Computed values

According to DFT-r2SCAN, the (11-20) facet of CuSiAsS (R3m) (terminated by CuSiAsS over CuSiAsS, from the bulk band edges) has a surface ionization potential (IP) of 4.70 eV.
According to r2SCAN+rVV10, the (010) facet of Ba2Ge2Te5 (Pna21) (terminated by Te over GeTe, Te and Te, from the bulk band edges) has a surface ionization potential (IP) of 5.37 eV.
At the DFT-HSE06 level, the (010) surface of ZnSe2O5 (C2/c) (ending in 2 O over ZnO, from the bulk band edges) shows a surface ionization potential (IP) of 7.96 eV.
At the r2SCAN+rVV10 level, the (101) facet of LiSrBi (Pnma) (terminated by Li over Bi, from the bulk band edges) shows a surface ionization potential (IP) of 3.63 eV.
According to r2SCAN+rVV10, the (110) facet of zincblende cadmium selenide (F-43m) has a surface ionization potential (IP) of 5.97 eV. In experiments on CdSe (wurtzite, P63mc), the surface ionisation energy is 6.62 eV ((110) face, photothreshold).
At the r2SCAN+rVV10 level, the (010) facet of K2PdSe2 (Immm) (terminated by Se over K2Pd, from the bulk band edges) shows a surface ionization potential (IP) of 5.31 eV.
At the DFT-HSE06 level, the (101) surface of USb2O6 (C2/m) (ending in O (out of SbO2) over O, SbO (out of SbO2) and U, from the bulk band edges) shows a surface ionization potential (IP) of 6.50 eV.
According to DFT-PBEsol, the (11-20) facet of Pb4SnS2Se3 (R-3m) (film 8.5 angstroms in thickness) has a surface ionization potential (IP) of 4.43 eV.
According to r2SCAN+rVV10, the (001) facet of chalcopyrite MgSnAs2 (terminated by half a layer of As over MgSn, from the bulk band edges) has a surface ionization potential (IP) of 5.37 eV.
According to DFT-r2SCAN, the (110) facet of chalcopyrite magnesium silicon nitride (I-42d) has a surface ionization potential (IP) of 5.48 eV.
According to DFT-HSE06, the (111) facet of cubic Pb2MgTeO6 (terminated by half a layer of Mg over PbO3, from the bulk band edges) has a surface ionization potential (IP) of 5.90 eV.
According to DFT-HSE06, the (100) facet of orthorhombic gallium ferrite (terminated by 3 O over Fe2Ga2O3, from the bulk band edges) has a surface ionization potential (IP) of 7.93 eV.
At the DFT-r2SCAN level, the (110) facet of zincblende manganese(II) telluride shows a surface ionization potential (IP) of 5.78 eV. Experimentally, MnTe (P63mc) has a surface ionisation energy of 5 eV (film, UPS work function plus XPS valence-band maximum).
According to DFT-r2SCAN, the (110) facet of Co3Ga3O8 (P4332) has a surface ionization potential (IP) of 5.27 eV.
According to DFT-HSE06, the (001) surface of TlSn2Br5 (I4/mcm) (ending in half a plane of Tl over 2 Br, from the bulk band edges) has a surface ionization potential (IP) of 6.19 eV.
According to r2SCAN+U, the (110) surface of CrNbO4 (C2/m) (ending in O over O and Cr, from the bulk band edges) has a surface ionization potential (IP) of 6.31 eV.
According to DFT-r2SCAN, the (11-1) facet of Bi2MgMnO6 (P21/c) has a surface ionization potential (IP) of 5.11 eV.
According to r2SCAN+rVV10, the (010) facet of ordered Mg0.5Cd0.5Se (Pmn21) has a surface ionization potential (IP) of 6.34 eV.
At the DFT-HSE06 level, the (11-20) surface of InBiTe2 (R3m) (11.0 Å film) shows a surface ionization potential (IP) of 4.57 eV.
According to DFT-HSE06, the (11-20) surface of Sr3CaMnO6 (R-3c) (ending in 2 Sr over 2 O, from the bulk band edges) has a surface ionization potential (IP) of 4.49 eV.
At the DFT-HSE06 level, the (001) facet of CH3NH3AsO2·H2O (P21) (terminated by H (out of 3 H) over O, from the bulk band edges) shows a surface ionization potential (IP) of 5.93 eV.
According to DFT-HSE06, the (012) facet of TiSn4O10 (P-1) (terminated by 5 O over Ti2Sn3, from the bulk band edges) has a surface ionization potential (IP) of 8.91 eV.
At the DFT-r2SCAN level, the (100) facet of NaCl-type calcium telluride shows a surface ionization potential (IP) of 4.87 eV.
At the r2SCAN+rVV10 level, the (001) facet of AgIn2AsSe2 (I-4m2) shows a surface ionization potential (IP) of 5.35 eV.